With r²SCAN, we obtain for Cr₈Co [I4/mmm, no. 139] (+1.5% equibiaxial strain in (001)) (remark: doubtful) a lattice constant a of 8.594 Å, a lattice constant c of 2.804 Å, a density of 7.615 g/cm³, a mean distance to the nearest neighbour of 2.455 Å, a shortest distance from Cr to its first shell of neighbours of 2.454 Å and a longest distance from Cr to its first shell of neighbours of 2.483 Å.
With r²SCAN, we obtain for Ta₁₀Nb₃ [P-1, no. 2] (external pressure of 3 GPa) a lattice constant a of 5.453 Å, a lattice constant b of 5.467 Å, a lattice constant c of 8.045 Å, a density of 14.97 g/cm³, a mean distance to the nearest neighbour of 2.827 Å and a shortest distance from Nb to its first shell of neighbours of 2.806 Å.
Calculations on RbPb₂Cl₅ [P2₁/c, no. 14] with vdW-DF-cx yield a lattice constant a of 8.973 Å, a lattice constant b of 7.919 Å, a lattice constant c of 12.454 Å and a cell angle β of 90.15 degrees.
Calculations on YScCu2 [Fm-3m] with r²SCAN yield a lattice constant a of 6.712 Å, a density of 5.731 g/cm³ and a mean distance to the nearest neighbour of 2.907 Å.
With HSE06, we obtain for CuAu-ordered CuInS₂ [P-4m2, no. 115] (-1% equibiaxial strain in (001)) a lattice constant a of 3.909 Å, a lattice constant c of 5.594 Å, a density of 4.710 g/cm³, a mean distance to the nearest neighbour of 2.371 Å, a shortest distance from Cu to its first shell of neighbours of 2.337 Å and a longest distance from Cu to its first shell of neighbours of 2.337 Å. In experiments on unstrained CuInS2 (chalcopyrite, I-42d), the density is 4.75 g/cm³. In experiments on unstrained CuInS2 (P-4m2), a = 3.932, c = 5.498 Å (single crystal, single-crystal X-ray diffraction).
With rVV10, we obtain for Nb₂Pt₂Se₅Te₃ [P3m1, no. 156] a lattice constant a of 3.773 Å, a lattice constant c of 24.04 Å, a density of 7.586 g/cm³ and a mean distance to the nearest neighbour of 2.676 Å.
Calculations on Rb₄HClBr₂ [P2/m, no. 10] (uniaxially strained by -2% along [001]) with HSE06 yield a lattice constant a of 8.254 Å, a lattice constant b of 4.762 Å, a lattice constant c of 8.071 Å, a density of 2.984 g/cm³, a mean distance to the nearest neighbour of 3.271 Å and a shortest distance from Cl to its first shell of neighbours of 3.285 Å.
With r²SCAN, we obtain for MoSi₇C₈ [P3m1, no. 156] a lattice constant a of 3.087 Å, a lattice constant c of 20.64 Å, a density of 3.788 g/cm³ and a mean distance to the nearest neighbour of 1.894 Å.
Calculations on the La_Sr defect in Sr₂Ag₄ZnSn₃ [C222, no. 21] (on 1 of 6 sublattice sites) with PBEsol yield a lattice constant a of 6.455 Å, a lattice constant b of 6.467 Å, a lattice constant c of 11.29 Å, a mean distance from the doped site to its 16 nearest neighbours of 3.546 Å and a change in volume per atom of -0.760 %.
Calculations on Cd₂ZnSTe₂ [Imm2, no. 44] with r²SCAN yield a lattice constant a of 4.332 Å, a lattice constant b of 4.398 Å, a lattice constant c of 18.53 Å, a density of 5.432 g/cm³ and a mean distance to the nearest neighbour of 2.621 Å.
With HSE06, we obtain for Zr₂TaNbO₈F₂ [P2, no. 3] a lattice constant a of 6.199 Å, a lattice constant b of 4.122 Å, a lattice constant c of 7.247 Å, a density of 5.580 g/cm³, a mean distance to the nearest neighbour of 1.936 Å and a β of the conventional cell of 90.06 °.
With r²SCAN, we obtain for Ba₂SeH₂ [P-3m1, no. 164] (external pressure of 4 GPa) a lattice constant a of 4.427 Å, a lattice constant c of 7.315 Å, a density of 4.757 g/cm³, a mean distance to the nearest neighbour of 2.739 Å, a shortest distance from Ba to its first shell of neighbours of 2.625 Å and a longest distance from Ba to its first shell of neighbours of 2.696 Å.
With r²SCAN, we obtain for the Sn_Si defect in β-MoSi₂ (16.7% Sn doping) a lattice constant a of 4.723 Å, a lattice constant c of 6.707 Å, a mean distance from the doped site to its 10 nearest neighbours of 2.722 Å and a change in volume per atom of 8.096 %.
With HSE06+D3, we obtain for FeB-type TiB a lattice constant a of 5.991 Å, a lattice constant b of 2.994 Å and a lattice constant c of 4.471 Å. In experiments on TiB (Pnma), a = 6.14, b = 3.06, c = 4.57 Å (polycrystal, Debye-Scherrer X-ray powder diffraction, on the paper's own axes).
With rVV10, we obtain for AuI [C2/m, no. 12] a lattice constant a of 7.646 Å, a lattice constant b of 5.847 Å, a lattice constant c of 6.396 Å, a density of 7.613 g/cm³, a mean distance to the nearest neighbour of 2.668 Å and a β of the conventional cell of 98.80 °. Experiment gives AuI (P42/ncm) a density of 8.25 g/cm³ (293 K, pycnometry).
With r²SCAN, we obtain for NiIr₂Si₂ [P-3m1, no. 164] a lattice constant a of 3.932 Å, a lattice constant c of 5.003 Å, a density of 12.38 g/cm³, a mean distance to the nearest neighbour of 2.382 Å and a mean distance from Ni to its 6 nearest neighbours of 2.450 Å.
Calculations on the K_Ce defect in fluorite CeO₂ (on 1 of 8 sublattice sites) with PBEsol yield a lattice constant a of 5.448 Å, a mean distance from the doped site to its 8 nearest neighbours of 2.565 Å and a change in volume per atom of 2.778 %.
With PBEsol, we obtain for Sr₃V₂Se₇ [I4/mmm, no. 139] (external pressure of 4.5 GPa) a lattice constant a of 4.632 Å, a lattice constant c of 25.53 Å, a density of 5.562 g/cm³, a mean distance to the nearest neighbour of 2.574 Å, a shortest distance from V to its first shell of neighbours of 2.351 Å and a longest distance from V to its first shell of neighbours of 2.401 Å.
With r²SCAN, we obtain for Hg₅Se₄Te [R3m, no. 160] (uniaxially strained by -1.2% along [0001]) a lattice constant a of 4.445 Å, a lattice constant c of 53.60 Å, a density of 7.858 g/cm³, a mean distance to the nearest neighbour of 2.685 Å, a shortest distance from Se to its first shell of neighbours of 2.652 Å and a longest distance from Se to its first shell of neighbours of 2.697 Å.
Calculations on Sr₃Cu₂Sc₂O₅S₂ [I4/mmm, no. 139] with rVV10 yield a lattice constant a of 4.105 Å and a lattice constant c of 26.165 Å. In experiments on it, a = 4.076, c = 25.985 Å (diffraction).
Calculations on Hf2S3Te [C2/m] (-2% uniaxial strain along [010]) with r2SCAN+D3(BJ) yield a lattice constant a of 25.40 Å, a lattice constant b of 3.631 Å, a lattice constant c of 6.413 Å, a density of 6.665 g/cm³, a mean distance to the nearest neighbour of 2.579 Å and a shortest distance from Hf to its first shell of neighbours of 2.507 Å.
With r²SCAN, we obtain for LaZnAl [Imm2, no. 44] a lattice constant a of 4.675 Å, a lattice constant b of 7.764 Å, a lattice constant c of 7.609 Å, a density of 5.562 g/cm³ and a mean distance to the nearest neighbour of 2.820 Å.
Calculations on W5Mo4 [I4/mmm] with r²SCAN yield a lattice constant a of 9.493 Å, a lattice constant c of 3.166 Å, a density of 15.17 g/cm³, a mean distance to the nearest neighbour of 2.739 Å, a shortest distance from W to its first shell of neighbours of 2.740 Å and a longest distance from W to its first shell of neighbours of 2.742 Å.
Calculations on Föppl-structure LiO (uniaxially strained by -1.5% along [11-20]) with r²SCAN yield a lattice constant a of 3.103 Å, a lattice constant c of 7.591 Å, a density of 2.430 g/cm³, a mean distance to the nearest neighbour of 1.779 Å, a shortest distance from O to its first shell of neighbours of 1.537 Å and a longest distance from O to its first shell of neighbours of 1.537 Å. Experiment gives unstrained LiO (P63/mmc) a = 3.142, c = 7.65 Å (experimental geometry quoted from Föppl) and a density of 2.31 g/cm³.